compound, space group, case, method, volume [A^3/atom], expt.
orthorhombic Pd1 Y1, #63, +1.2% uniaxial deformation along [010], MEAM (force field), 22, -
Cd2ZnS2Te, Imm2, -, r2SCAN meta-GGA, 26, -
monoclinic Cs2 O7 U2, #12, "(001) biaxial strain, ε = +2.25%", PET-OMat-S (machine-learned potential), 21, -
cubic Li2 Sn1 Zn1, #225, -, r2SCAN meta-GGA, 17, volume = 18.38 Å³/atom (diffraction)